compound, space group, system, theory, remark, result, measured
monoclinic SrGa₂Ge₂O₈, P2₁/c, "Ga antisite on the Ge site (Ga_Ge), site 4e at 0.06 0.08 0.74, in the growth that favours it most", r2SCAN with HSE06 band edges, -, defect formation energy of the +1 charge state for EF at the valence band edge 1.74 eV; defect formation energy of the 0 charge state for EF at the valence band edge 1.76 eV; defect formation energy of the -1 charge state for EF at the valence band edge 3.82 eV, -
post-perovskite Ga₂O₃, -, -, DFT (PBEsol), -, volume 9 Å³ per atom, "Ga2O3 (C2/m): volume 10.44 Å³/atom (273 K, diffraction)"
tetragonal Al₂SiS, I-42d, -, HSE06 hybrid DFT, -, theoretical direct band gap 2.15 eV; theoretical E_gap with SO coupling 1.75 eV, -
Y2AgBi4, P-4m2, -, r2SCAN+rVV10, -, Y 4d PDOS per atom integrated over occupied states 2.1; barycentre of the filled part of the Y 4d band referenced to the Fermi energy -2.17 eV; Ag 4d PDOS per atom integrated over occupied states 9.8; barycentre of the filled part of the Ag 4d band referenced to the Fermi energy -5.38 eV; Bi 6s PDOS per atom integrated over occupied states 1.7; barycentre of the filled part of the Bi 6s band referenced to the Fermi energy -10.90 eV, -
trigonal Li₂HfF₆, P-31m, -, HSE06 hybrid DFT, -, theoretical Eg (direct) 10.04 eV, -
monoclinic NiAsTe, P2₁/c, -, r2SCAN meta-GGA, -, Ni 3d PDOS per atom integrated over occupied states 8.8; barycentre of the filled part of the Ni 3d band referenced to the Fermi energy -2.57 eV; As 4s PDOS per atom integrated over occupied states 1.8; barycentre of the filled part of the As 4s band referenced to the Fermi energy -11.20 eV; As 4p PDOS per atom integrated over occupied states 3.5; barycentre of the filled part of the As 4p band referenced to the Fermi energy -3.83 eV, -
monoclinic Ca₃Mn₂Si₄O₁₄, C2/c, -, r2SCAN+U, -, one-dimensional r.m.s. amplitude of vibration of calcium atoms at 298 K 0.097 angstrom; one-dimensional r.m.s. amplitude of vibration of manganese atoms at 298 K 0.071 angstrom; one-dimensional r.m.s. amplitude of vibration of silicon atoms at 298 K 0.071 angstrom; one-dimensional r.m.s. amplitude of vibration of oxygen atoms at 298 K 0.091 angstrom, -
orthorhombic BaIn₂Si₂, Cmcm, -, r2SCAN meta-GGA, -, modulus of rigidity 26.4 GPa; tensile modulus 67.3 GPa; Poisson's ratio (μ) 0.28; crystallographic density Dx 5.14 g cm⁻³; bulk modulus 50.0 GPa; universal anisotropy index A^U 0.26, -
orthorhombic Zr₂IrPt, Amm2, -, r2SCAN meta-GGA, -, real permittivity ε′ at 633 nm 4.5; imaginary permittivity ε″ at 633 nm 19, -
Ir2Al5, P63/mmc, "(10-11) surface, ending in half a plane of Al over Al and 2 Ir", r2SCAN meta-GGA, -, work function 4.4 eV, -
monoclinic ScPt₂Si₂, C2/m, -, r2SCAN meta-GGA, "metallic, and in good metals electrons carry most of the heat", Wiedemann–Franz electronic thermal conductivity at room temperature 41 W/(m·K); bulk/shear modulus ratio 2.58; vl 5.10 km/s; vt 2.57 km/s; average speed of sound 2.89 km/s; T_Debye 338 K; amorphous limit of the lattice thermal conductivity 0.88 W/(m·K), -
NaHoS2, R-3m, -, TASK, not the ground state, maximum local spin moment 3.793 Bohr magnetons, -
Li4FeH6, R-3c, -, r2SCAN meta-GGA, -, electron density-of-states effective mass 2.4 m_0; effective conduction band density of states (300 K) 9.4e+19 cm^-3; ΔE to next CB 0.00 eV; hole effective mass 13 m_0; density of states effective mass of holes 18 m_0; effective density of states in the valence band at room temperature 1.9e+21 cm^-3, -
tetragonal Ba₂ScPd₇P₃, I-4m2, -, r2SCAN meta-GGA, -, absorption cross section per unit volume of a small sphere in water from 400 to 700 nm 20 μm²/μm³; absorption cross section per unit volume of a small sphere in water from 700 to 1350 nm 7.9 μm²/μm³, -
Ge/Si0.96875Sn0.03125 on Ge(001), -, -, HSE06 + SOC, -, band offset CBM(Si₀.₉₆₈₇₅Sn₀.₀₃₁₂₅) − CBM(Ge) -0.696 eV; band offset VBM(Ge) − VBM(Si₀.₉₆₈₇₅Sn₀.₀₃₁₂₅) 0.481 eV; theoretical bandgap of Ge 0.716 eV; theoretical bandgap of Si₀.₉₆₈₇₅Sn₀.₀₃₁₂₅ 0.500 eV, -
rhombohedral La₄Ru₂Zn, R-3m, -, r2SCAN meta-GGA, -, absorptive part ε2 of the interband dielectric function averaged from 800 to 2500 nm 36, -